Simulation summary

When Ta₂W₂O₁₁ (R3̄m, #166) is calculated with r²SCAN+rVV10, the m* of holes parallel to the (001) plane is 2.7 mₑ and the c-axis hole effective mass is 13 mₑ.
When Ga3AlSb3N (Pmm2) is calculated with hybrid DFT (HSE06), the frequency of the lowest Γ-point optical mode (negative values denote imaginary frequencies) is 50.88 cm-1.
When rock-salt AgBr (Fm-3m) is calculated with DFT (r2SCAN), the formation energy relative to the convex hull is 0.0 meV atom⁻¹, the cohesive energy per atom is 2.56 eV atom⁻¹ and the theoretical density is 6.44 g/cm^3. Experiment gives it a cohesive energy of 119 kcal/mol and a density of 6473 kg/m³ (cubic, 293 K).
When PdNi₂Al (P4/mmm, #123) (at 7.5 GPa) is calculated with PET-OMat-S (machine-learned potential), the frequency of the lowest Γ-point optical mode (negative values denote imaginary frequencies) is 157.0 cm-1.
When HfMoTe₂S₂ (P3̄m1, #164) is calculated with rev-vdW-DF2, the net magnetic moment μ is 0.00 μB/atom.
When LiAgIn₂Te₄ (I4̄, #82) is calculated with DFT (r2SCAN), the frequency of the lowest Γ-point optical mode (negative values denote imaginary frequencies) is 36.06 cm-1.
We ran DD-RSH-CAM on a P vacancy defect (Vac(P)) in InAl₃P₄ (P4̄3m, #215) and found that its ZPL position for hole capture by a center of charge 0 is 1.78 eV, its d_FC (hole capture, initial charge state 0) is 0.42 eV, its average phonon energy ⟨ħω⟩ for hole trapping at a defect of charge 0 is 28 meV, its lower bound on the Huang–Rhys factor S for hole capture in charge state 0 is 15.0, its classical hole capture barrier (q = 0) is 1.11 eV and its vertical emission energy for radiative hole capture by the 0 state is 1.36 eV.
When Cs3TeO4F (P-43m) is calculated with DFT-PBEsol, the frequency of the lowest Γ-point optical mode (negative values denote imaginary frequencies) is 32.42 cm-1, the average high-frequency dielectric constant is 2.636, the mean long-wavelength refractive index is 1.624 and the optical birefringence (extraordinary minus ordinary) is 0.000.
We ran r²SCAN+rVV10 on Cd₄BeTe₅ (I4̄, #82) and found that its theoretical density is 5.74 g/cm^3, its energy relative to the most stable decomposition products is 11 meV atom⁻¹ and its cohesive energy per atom is 2.65 eV atom⁻¹.
When TiAgAu₄ (Pmmm, #47) is calculated with r²SCAN + SOC, the magnetic polarization J (spin only) is 0.11 T.
We ran r²SCAN+rVV10 on CrSbS₄ (C2/m, #12) and found that its formation energy relative to the convex hull is 19 meV atom⁻¹, its cohesive energy per atom is 3.72 eV atom⁻¹, its theoretical density is 3.98 g/cm^3 and its formation enthalpy with spin-orbit coupling is -0.569 eV atom⁻¹.
When C21H15FO2 (P21) is calculated with r²SCAN+rVV10 shifted to the HSE06 gap, the lowest photon energy with direct absorption coefficient α_dir ≥ 1 μm⁻¹ is 3.90 eV, the theoretical absorption onset relative to the band gap is 0.02 eV, the lowest photon energy with direct absorption coefficient α_dir ≥ 10 μm⁻¹ is 3.94 eV, the coefficient of direct absorption for 589 nm light is 0.00 per μm and the ideal solar cell efficiency for a 0.5 μm thick absorber with direct absorption only is 0.1 %.
We ran SevenNet-0 (machine-learned potential) on Co₂Pt₂Ni₃Al₇ (P4/mmm, #123) (+2% biaxial strain in the (001) plane) and found that its cell volume per atom is 12.8 Å3/atom.
When C5H8O3 (C2/c) is calculated with r²SCAN+rVV10, the average Bader charge of C is 0.63 e, the average Bader charge of H is 0.05 e and the average Bader charge of O is -1.18 e.
When C₅H₉EuN₂O₈ (C222₁, #20) is calculated with r²SCAN+rVV10, the formation energy relative to the convex hull is 131 meV atom⁻¹, the cohesive energy per atom is 4.79 eV atom⁻¹ and the theoretical density is 2.36 g/cm^3.
We ran GLLB-SC on BeZn₃S₄ (P4̄3m, #215) and found that its harmonic mean of the directional hole effective masses is 0.492 mₑ.
We ran DFT (r2SCAN) on Sr₃AuGa (C2/m, #12) and found that its average Bader charge of Sr is 1.06 e, its average Bader charge of Au is -1.80 e and its average Bader charge of Ga is -1.39 e.
When barium yttrium oxide (BaY₂O₄) (Pnma, #62) is calculated with derived from HSE06, and from the study of self-trapping (r²SCAN, with the carrier's self-interaction removed), with any spin-orbit correction, the theoretical conduction band minimum relative to the small hole polaron level, with any spin-orbit correction to E_g is 3.49 eV.
When KInO₂ (P3̄m1, #164) is calculated with DFT (r2SCAN), the frequency of the lowest Γ-point optical mode (negative values denote imaginary frequencies) is 80.13 cm-1, the average κ_L at 300 K is 11.43 W/m-K, the phonon thermal conductivity perpendicular to the c-axis at 300 K is 13.48 W/m-K, the κ_L along the c axis at 300 K is 7.325 W/m-K and the average κ_L at 300 K (isotopically pure) is 11.49 W/m-K.
When ZrAgAl₂ (P4/mmm, #123) is calculated with optB88-vdW, the frequency of the lowest Γ-point optical mode (negative values denote imaginary frequencies) is 100.2 cm-1.
When Y5AgSe8 (F-43m) is calculated with r²SCAN+rVV10, the shear elastic modulus is 13.9 GPa, the E is 38.5 GPa, the Poisson ratio (ν) is 0.39, the theoretical density is 4.84 g/cm^3, the bulk modulus is 57.6 GPa and the universal elastic anisotropy (A_U) is 0.97.
We ran DFT (r2SCAN) on Mg6Ag2Ga (Immm) and found that its interband ε_2 at 3 eV is 5.0 and its interband ε_2 at 5 eV is 1.2.
When MgZnO2 (P-4m2) (at 20 GPa) is calculated with hybrid DFT (HSE06), the theoretical minimum direct band gap is 4.125 eV. Experiment gives MgZnO2 (alloy, P63mc) a band gap of 4.5 eV (film).
When SrAu₂Sn₂ (I4/mmm, #139) is calculated with DFT (r2SCAN), the volume-normalised absorption cross-section of a small spherical particle in water over 400–700 nm is 16 μm²/μm³ and the volume-normalised absorption cross-section of a small spherical particle in water over 700–1350 nm is 8.1 μm²/μm³.